Computed values

r2SCAN run on RuFe3 in #59, recoil-free γ-ray resonance absorption by ruthenium-99 finished: Ru IS vs. Ru metal = -0.05 mm/s, ruthenium nuclear quadrupole coupling e²Qq = -0.19 mm/s, zz component of the Ru electric-field-gradient tensor in its principal axis system = -2.40 ×10²¹ V/m², Ru-site field-gradient asymmetry parameter = 0.47
B3LYP run on W2BiEuO9 in #62 finished: average volume per atom = 15 Å3/atom [measured: volume 13.99 Å³/atom (293 K, diffraction)]
r2SCAN-L run on FeMnPt3Ni in P4mm, at 6 GPa (remark: not the ground state) finished: electronic density of states near the Fermi level (within about 0.2 eV) = 1.072 states/eV per atom, spin polarisation of the electronic states near the Fermi level = -8.83 %, maximum local spin moment = 3.581 μ_B
r2SCAN run on FeNb4Si3 in #140 finished: magnetic moment = 0.3 μB per atom
r2SCAN run on h-yttrium indate, temperature: 300, carriers: electrons, doping: 19 finished: longitudinal (P-wave) modulus fed into AMSET = 244 GPa
r2SCAN+rVV10 run on SnMnF6 in #2 (remark: not the ground state; doubtful: it relaxed to a cell whose proportions differ from the given one's by over 8%) finished: maximum local spin moment = 4.425 μ_B
PBEsol run on La2Te in #166 finished: bulk modulus B = 37 GPa
r2SCAN run on Ba3CoN2F in P4/mmm finished: bulk modulus B = 64 GPa
r2SCAN run on Hf3Ti2Ga3 in P63/mcm finished: zz component of the Hf electric-field-gradient tensor in its principal axis system = -12.1 ×10²¹ V/m², Hf-site field-gradient asymmetry parameter = 0.44, magnitude of e²qQ/h at the Hf site = 985 MHz, highest Hf NQR frequency = 207 MHz, zz component of the Ti electric-field-gradient tensor in its principal axis system = -2.11 ×10²¹ V/m², Ti-site field-gradient asymmetry parameter = 0.00
r2SCAN run on ZnCoY3 in #12 finished: average volume per atom = 24 Å3/atom
r2SCAN run on Pb3La5C in #193 finished: n(La 5d) per atom summed over filled states = 1.9, n(La 4f) per atom summed over filled states = 0.2, band center ε_4f − E_F of occupied La states = -1.06 eV, n(Pb 6s) per atom summed over filled states = 1.5, band center ε_6s − E_F of occupied Pb states = -8.18 eV, n(Pb 6p) per atom summed over filled states = 2.9
LDA run on AgCu3Zn4 in P4/mmm, -0.75% uniaxial strain along [001] finished: average volume per atom = 12 Å3/atom
r2SCAN shifted to the HSE06 gap run on BiFr2F6 in #164 finished: static refractive index n(0) = 1.63, electronic dielectric constant = 2.66, refractive index at a wavelength of 589 nm = 1.66, birefringence Δn at long wavelengths = 0.018
r2SCAN+rVV10 run on Na3Mn2Se4 in C2/c finished: effective mass of holes at 15° to the a-axis = 7.2 m₀, hole eff. mass (15° from ab-plane normal) = 9.7 m₀, hole effective mass along the b axis = 9.9 m₀
r2SCAN+D3(BJ)-ATM run on C12H30I4N2 in #12 finished: lowest zone-center optical phonon frequency (negative if imaginary) = 27.26 cm⁻¹, one-third of the trace of the high-frequency dielectric tensor = 3.317, isotropically averaged refractive index n(λ → ∞) = 1.821
r2SCAN+rVV10 run on Ba6Sb3O2 in #139 finished: lightness in the CIE L*a*b* color space = 56, a* = -3, b* = -2, chroma C* = 4